First-principles data

formula; symmetry; system; method; volume in RPBE [Å³ per atom]; formation energy in RPBE [eV per atom]; experiment
NbIrGe; Pnma, No. 62; compare: structure; RPBE; 16.09; -0.508; volume = 15.52 Å³/atom (diffraction)